DFT results

- Sc₅ZnAl₄ [P4/mmm, tetragonal]: r²SCAN volume 19 Å³ per atom
- V2Co3 [I4/mmm], at 16 GPa: r²SCAN volume 11 Å³ per atom
- TaAlPt4 [F-43m]: GGA-PBEsol volume 16 Å³ per atom
- C₅H₁₆ClN₂O₄PPd [P1̄, triclinic]: r2SCAN+rVV10 volume 9 Å³ per atom; vs expt.: volume 9.53 Å³/atom (100 K, diffraction)